We ran r²SCAN with spin–orbit coupling on holes in SmRbS₂ [No. 166] and found that its thermopower S with 1e+18 carriers/cm³ at 300 K is 507 uV/K, its thermopower S with 1e+19 carriers/cm³ at 300 K is 314 uV/K, its thermopower S with 1e+20 carriers/cm³ at 300 K is 157 uV/K and its thermopower S with 1e+21 carriers/cm³ at 300 K is 54 uV/K.

We ran r²SCAN on Ca₃Cu₃As₄O₁₆ [No. 14] and found that its conduction-band effective mass is 13.00 m₀.

When a bilayer with hafnium diselenide on top of WTeS is calculated with HSE06 with r²SCAN's spin-orbit shift, the calculated band gap Eg of the bottom layer is 1.649 eV and the calculated band gap Eg of the top layer is 1.132 eV.

When VInYCl₆ [No. 163] is calculated with r²SCAN+U+rVV10, the basal-plane hole effective mass is 11 m₀ and the hole effective mass along c is 38 m₀.

When F-43m CuCl(110) on I-42d CuGaS2(110) is calculated with r²SCAN+rVV10, the interface separation energy is 0.802 J/m2, the minimum distance across the interface d_min is 2.17 Å and the interface dipole is -0.143 eV.

When Rb3NpO4(OH)2·H2O [P21/c] is calculated with HSE, the calculated band gap is 3.68 eV.

We ran PBE0 on CaSr₃O₄ [No. 65] and found that its calculated smallest direct gap is 5.536 eV.

We ran r²SCAN on ScNbRu2 [P4/mmm] and found that its orbital-resolved DOS at EF for Sc 3d (eV⁻¹ per Sc atom) is 0.16, its orbital-resolved DOS at EF for Nb 4d (eV⁻¹ per Nb atom) is 0.29 and its orbital-resolved DOS at EF for Ru 4d (eV⁻¹ per Ru atom) is 0.18.

We ran r²SCAN+U on NiLa₄LiO₈ [No. 65] and found that its effective electron mass in the a direction is 36 m₀.

When NiFeSb₆ [No. 12] is calculated with r²SCAN, the calculated band gap with SOC is 0.00 eV. Experiment gives NiFeSb6 (alloy, Im-3) a band gap of 0.16 eV (approximate).

When LaLiSb₂ [No. 129] is calculated with r²SCAN+rVV10, the EFG tensor eigenvalue Vzz for Li is -0.01 ×10²¹ V/m², the EFG tensor eigenvalue Vzz for La is 7.30 ×10²¹ V/m², the EFG asymmetry parameter η at the La site is 0.00, the abs(CQ) for La is 36.3 MHz and the highest NQR transition frequency for La is 7.79 MHz.

When Ga₂Fe₂ScC [No. 123] is calculated with r²SCAN, the slope of ln(magnetic moment) vs. ln(volume) is 1.89 and the modulus of hydrostatic compression is 124 GPa.

When cubic zirconium nitride (100) on orthorhombic Zr₂Se (100) is calculated with r²SCAN+rVV10, the interface separation energy is 1.30 J/m2, the minimum distance across the interface d_min is 2.28 Å and the work function difference (film minus the substrate) is -1.75 eV.

We ran r²SCAN+rVV10 on fcc copper (110) on trigonal germanium dioxide (101̄1) (remark: this method failed a lab check: work of separation) and found that its interface separation energy is 1.64 J/m2.

When a RuNdCa₂O₆(113̄) slab [No. 7] is calculated with r²SCAN, the surface energy is 1.28 J/m2.

We ran r²SCAN on GaIrTiMg [No. 216] and found that its hole effective mass (harmonic mean over directions) is 0.678 m₀, its GH is 63.78 GPa, its Young's modulus (Voigt–Reuss–Hill average) is 169.2 GPa, its stiffness matrix element C11 is 195.6 GPa and its stiffness matrix element C12 is 146.0 GPa.

We ran r²SCAN on CaAuGa [P-6m2] and found that its shear modulus of elasticity is 31.7 GPa, its elastic modulus (E) is 81.4 GPa, its Poisson's coefficient ν is 0.28, its theoretical density is 7.78 g/cc, its modulus of hydrostatic compression is 54.5 GPa and its elastic anisotropy index Aᵁ is 0.78.

We ran r²SCAN on Pt₄Pd₃Mn₂ [No. 12] and found that its bulk elastic modulus is 197 GPa.

When TaFr₂F₇ [No. 15] is calculated with r²SCAN, the ⟨V_Bader⟩(Fr) is 40.4 Å^3, the ⟨V_Bader⟩(Ta) is 8.6 Å^3 and the ⟨V_Bader⟩(F) is 15.5 Å^3.

When an interfacial Tl_Ge or Tl_Si defect in the Ge/Si(111) heterostructure (1.95×10¹⁴ per cm²) is calculated with r²SCAN, the energy for Ge-site substitution in the second atomic layer of Ge with respect to the main interfacial site is 0.00 eV and the substitutional impurity energy in the bulk of the germanium, referenced to the principal interfacial site is -0.05 eV.

When Ru₄VSi₃ [No. 123] is calculated with r²SCAN, the theoretical density is 8.91 g/cc.

When AgPd₂Y₄ [No. 166] is calculated with r²SCAN, the ΔEf is -0.57 eV per atom.

We ran r²SCAN on La4Ge2Te [I-42d] (remark: metallic, and in good metals electrons carry most of the heat) and found that its bulk-to-shear modulus ratio is 1.75, its speed of longitudinal sound waves is 3.60 km s⁻¹, its transverse sound velocity is 2.05 km s⁻¹, its average speed of sound is 2.28 km s⁻¹, its Debye temperature TD is 217 K and its minimum lattice thermal conductivity is 0.44 W m-1 K-1.

When BiCa₂Ba₂PO [No. 107] (at 600 K) is calculated with r²SCAN+rVV10, the median speed of the phonons responsible for heat conduction along the hardest heat-flow direction is 1.7 km s⁻¹ and the median lifetime of heat-carrying phonons along the direction of lowest thermal conductivity is 16 ps.